Calculated properties

| Formula | Symmetry | System | Method | Remark | Result | lab value |
|---|---|---|---|---|---|---|
| PdPtTe2 | P-3m1, trigonal | (1,1) superlattice | SCAN | - | D(E) averaged from about 0.4 eV below to about 0.4 eV above EF 0.476 states/eV per atom | - |
| Ba2RuNbO6 | Fm-3m | - | r²SCAN | - | Drude plasma energy ħΩ_p 2.17 eV; rms electron group velocity at EF 2.61 ×10⁵ m/s; ρλ 29.0 ×10⁻¹⁶ Ω m²; spin polarization of the current -100 % | - |
| ZrPtGa | P6_3/mmc, hexagonal | under uniaxial strain of +1.5% in the [11-20] direction | PET-MAD-S 1.6 (machine-learned potential) | - | total energy per atom referenced to zero strain 2.012 meV per atom; σ (uniaxial, tension positive) 2.507 GPa | - |
| Ra2VF6 | P2_1/c, monoclinic | - | r2SCAN+U | - | θCW -0.67 K | - |
| Ti4GaAl | P4/mmm, tetragonal | - | r²SCAN | - | worst-axis resistivity scaling figure of merit ρ0 × λ 84.6 ×10⁻¹⁶ Ω m² | - |
| pyrite-type magnesium ditelluride | Pa-3, cubic | - | derived from HSE06, and from the study of doping limits (r2SCAN, against HSE06's band edges) | - | doping-limit window width 1.34 eV | - |
| Pa4VO10 | R-3m | - | r²SCAN | - | magnetization M 0.05 μB/atom | - |
| Nb6RuPd | I4/mmm, tetragonal | - | r²SCAN | - | Nb 4d projected DOS at the Fermi level (states/eV per Nb atom) 0.88; Ru 4d projected DOS at the Fermi level (states/eV per Ru atom) 0.50; Pd 4d projected DOS at the Fermi level (states/eV per Pd atom) 0.41 | - |
| Sr3Ga9Al2 | Immm, orthorhombic | - | r²SCAN | - | σ_abs/V for a small spherical nanoparticle in water at λ = 400–700 nm 11 μm²/μm³; σ_abs/V for a small spherical nanoparticle in water at λ = 700–1350 nm 4.8 μm²/μm³ | - |
| Sr3V(BO3)3 | R-3, rhombohedral | - | HSE | - | computed bandgap energy 3.22 eV | - |
| KAg2SbS4 | I-42m | - | r2SCAN+rVV10 | - | atomic volume 24.6 Å^3/atom | volume = 25.01 Å³/atom (diffraction) |
| InGa2As3 | Cc, monoclinic | As vacancy, Wyckoff site 4a, x = 0.36, y = 0.41, z = 0.11 | HSE | further charges may be stable | (+/-) transition level above the valence band 0.71 eV; (+/-) transition level below the conduction band 0.30 eV | - |